DFT results

When orthorhombic Zn2S3 [Pna21] is calculated with r²SCAN+rVV10, the formation energy per atom is -0.57 eV atom⁻¹. We ran r²SCAN+U on monoclinic Cr8PaTiSn7As7O48 [C2] and found that its formation energy per atom is -2.02 eV atom⁻¹. We ran r²SCANh on tetragonal Ba24Ge7MoO40 [I-4m2] and found that its formation energy per atom is -2.72 eV atom⁻¹. When orthorhombic Ga3SiCN3 [Pmn21] is calculated with r²SCAN, the formation energy per atom is -0.58 eV atom⁻¹. We ran r²SCAN on monoclinic RbKCd3O4 [Cm] and found that its formation energy per atom is -1.24 eV atom⁻¹. When pyrite-type SiAs2 [Pa-3] is calculated with OFR2, the formation energy per atom is 0.01 eV atom⁻¹. In the lab, SiAs2 (Pbam) shows a formation enthalpy of -11.1 kJ/mol (298 K, direct synthesis drop calorimetry). We ran r²SCAN+D4 on CrCl3 [C2/m] and found that its formation energy per atom is -1.59 eV atom⁻¹. When it is measured, the formation enthalpy is -136.2 kcal/mol (violet form). When monoclinic Cu2ZrS3 [P21/m] is calculated with HSE06+D3(BJ) (remark: doubtful: it includes the strain energy of another functional's geometry), the formation energy per atom is -0.99 eV atom⁻¹. We ran LDA on trigonal InAl5As4P2 [P3m1] (remark: doubtful: it includes the strain energy of another functional's geometry) and found that its formation energy per atom is -0.46 eV atom⁻¹. When rhombohedral BaNi6Ga12 [R-3m] is calculated with r²SCAN, the formation energy per atom is -0.35 eV atom⁻¹. We ran r²SCAN on MgIn2S4 [Fd-3m] and found that its formation energy per atom is -1.05 eV atom⁻¹. When monoclinic ordered NiZr0.5Ti0.5 [Pm] (1/1 superlattice) is calculated with PET-OMat-S (machine-learned potential), the formation energy per atom is -0.40 eV atom⁻¹. We ran r²SCAN on tetragonal TaNb6Pd [I4/mmm] and found that its formation energy per atom is -0.06 eV atom⁻¹. We ran r²SCAN on orthorhombic YbRhGe [Pnma] and found that its formation energy per atom is -0.92 eV atom⁻¹. We ran r²SCAN on monoclinic Cu2NiMnO4 [C2/c] and found that its formation energy per atom is -1.30 eV atom⁻¹. When monoclinic Sr6Mg7H26 [C2/m] is calculated with r²SCAN, the formation energy per atom is -0.47 eV atom⁻¹.